Simulation summary

We ran r2SCAN+rVV10 on Li2Ti3S6 in R-3 and found that its E_compound − E_competing phases is -5 meV atom⁻¹ and its total density of states (TDOS) at EF is 0.46 per eV per atom.
When WVC₂ in Pmm2, No. 25 is calculated with DFT (PBEsol), the electronic density of states near the Fermi level (within about 0.2 eV) is 0.721 states/eV per atom, the mean Fermi velocity ⟨vF⟩ is 2.991 10⁵ m/s, the Voigt–Reuss–Hill shear modulus is 203.3 GPa, the Hill-averaged Young's modulus is 509.9 GPa, the isotropically averaged Drude plasma energy is 4.982 eV and the direction-averaged ρλ is 7.520 10⁻¹⁶ Ω m².
When zinc-blende cadmium selenide is calculated with DFT (PBEsol), the average electron effective mass is 0.05 m_0. In the lab, CdSe (F-43m) shows an electron mass of 0.119 m_e (film, doped, 10.5 nm, 4.2 K, cyclotron resonance).
When U₄ON₃ in Pm-3m, No. 221 is calculated with DFT (r2SCAN), the weight gain in the first step of iron uptake is 23.5 %.